Simulation summary

compound, symmetry, method, atomic volume [Å³ per atom], measured
Zr₂ScN, P6₃/mmc, SevenNet-0 (machine-learned potential), 18.8, -
SnSe₂, R3̄m, r²SCAN+D3(BJ), 26.3, SnSe2 (P-3m1): volume = 25.64 Å³/atom (diffraction)